InEu3O (Pm-3m); DFT-r2SCAN; theoretical density 7.61 g/cm3; energy above the convex hull of competing phases -40 meV per atom; E_coh per atom 3.88 eV/atom; electronic DOS g(E_F) 1.55 per eV per atom
zinc-blende indium(III) phosphide (F-43m), -1.5% uniaxial strain along [001]; SCAN; atomic volume 25.4 Å³/atom [measured: unstrained InP (F-43m): volume 25.41 Å³/atom (diffraction)]
NbS2Br2 (C2/m); DFT-PBE; net magnetic moment μ 0.00 Bohr magnetons per atom
Cs2AgBiBr6 (CABB) (Fm-3m), at 6 GPa; DFT-PBEsol; atomic volume 30.2 Å³/atom
AuGa2 (Fm-3m), on the lattice of PtGa2; MACE-MPA-0 (machine-learned potential); longitudinal wave velocity of the polycrystalline aggregate 3.723 km/s; isotropic aggregate V_S 1.115 km/s; Debye temperature from elastic wave velocities 144.1 K [measured: unstrained AuGa2 (CaF2 type, Fm-3m): Debye temperature 192 K (calorimetric, from 1.4-4.2 K heat capacity, low-temperature calorimetry)]
A15 SnV3; DFT-PBE; electronic density of states near the Fermi level (within about 0.2 eV) 1.495 states/eV per atom
rock-salt strontium monotelluride; PET-OMat-S (machine-learned potential); atomic volume 38.0 Å³/atom
TiNbC2 (P4/mmm); PET-OMAD-S (machine-learned potential); atomic volume 10.5 Å³/atom
NiTiH (P4/mmm); DFT-r2SCAN; formation enthalpy -0.36 eV/atom
BiLu2LaO6 (Pmc2_1); DFT-HSE06; calculated E_gap 4.43 eV
rhombohedral elemental bismuth, (0001) face, 11.6 Å film; DFT-PBEsol; nearest-neighbor distance averaged over all atoms 3.067 Å; film thickness measured between the outermost atomic centers 9.469 Å; smallest interatomic separation 3.064 Å
C (carbon) (Fmmm), 2D sheet, 1 layer; non-SCC DFTB+LJ (tight binding) (remark: doubtful: it includes the strain energy of another functional's geometry); cleavage energy 0.53 J/m2
DyLiS2 (P6_3mc); DFT-r2SCAN; theoretical density 4.71 g/cm3; energy above the convex hull of competing phases 26 meV per atom
AlInSe3 (Cmc2_1); HSE06+D3; net magnetic moment μ 0.00 Bohr magnetons per atom
AuCaAs (P6_3/mmc); DFT-r2SCAN; atomic volume 22.4 Å³/atom
GaAl2P2As (I-4m2); GFN1-xTB (tight binding); C44 45.72 GPa; isotropic Poisson ratio (VRH) 0.281; Vickers hardness predicted by an empirical model 5.298 GPa; longitudinal wave velocity of the polycrystalline aggregate 5.896 km/s; isotropic aggregate V_S 3.257 km/s; Debye temperature from elastic wave velocities 386.7 K
CrCs2I4 (Cmce); r2SCAN+rVV10 (remark: the magnetic order is undecided); maximum atomic magnetic moment μ_max 3.74 μB; volume magnetization μ_0M 0.15 T; FM stabilisation energy against the most favourable competing order 0.0 meV per magnetic atom
PtBa2O3 (Immm); DFT-HSE06; atomic volume 17.5 Å³/atom
ScZnLuTe4 (C2/m); DFT-HSE06; calculated E_g^dir 1.00 eV
Al3Li2Cs2Cl13 (P1); DFT-HSE06; calculated E_g^dir 6.70 eV
LaTeI (Pnma); r2SCAN+D4; theoretical density 6.15 g/cm3
LaNiC2 (lanthanum nickel dicarbide) (Amm2); DFT-PBE; net magnetic moment μ 0.00 Bohr magnetons per atom
LaAsO3 (P2_1/m); DFT-r2SCAN; theoretical density 6.13 g/cm3; energy above the convex hull of competing phases -34 meV per atom; E_coh per atom 5.73 eV/atom
HfReP (P-62m); DFT-PBEsol; theoretical density 14.62 g/cm3; electronic DOS g(E_F) 0.50 per eV per atom
NaSbF6 (sodium hexafluoroantimonate(V)) (Fm-3m), at 3 GPa; PET-OMAD-S (machine-learned potential); atomic volume 17.0 Å³/atom [measured: NaSbF6 (Fm-3m) at ambient pressure: volume 17.13 Å³/atom (diffraction)]
SnZrNa2S4 (Cmmm); DFT-r2SCAN; theoretical density 3.75 g/cm3; energy above the convex hull of competing phases 147 meV per atom; E_coh per atom 4.13 eV/atom
ordered CdS0.5Se0.5 (P-4m2), -2.4% biaxial strain in the (001) plane, other dimensions held; WC; directionally averaged hole effective mass (harmonic mean) 0.184 m0
RbO3F (R3m); SevenNet-l3i5+D3(BJ) (machine-learned potential) (remark: without LO-TO splitting); top zone-centre optical mode 1013 cm⁻¹
Al2Au2La (I4/mmm), element: Au; PBEsol, harmonic; lowest zone-centre optic phonon wavenumber calculated with PBEsol (negative when imaginary) 67 cm⁻¹; highest Γ-point phonon frequency without LO-TO splitting (PBEsol) 290 cm⁻¹; lowest phonon frequency at cell-doubling q-points (PBEsol, negative if imaginary) 42 cm⁻¹; most negative phonon frequency (PBEsol, 0 if no imaginary modes) 0 cm⁻¹; ω_max (PBEsol phonons) 300 cm⁻¹; average phonon wavenumber in GGA-PBEsol 155 cm⁻¹
Bi2Ir (P2_1/c); DFT-r2SCAN; atomic volume 25.1 Å³/atom
Mg3ScPS3 (P4/mmm); DFT-HSE06; net magnetic moment μ 0.00 Bohr magnetons per atom
rock-salt sodium fluoride, +2% uniaxial strain along [111], other dimensions held; r2SCAN+D3(BJ); calculated min. direct gap 7.204 eV [measured: unstrained NaF (Fm-3m): band gap 11.5 eV]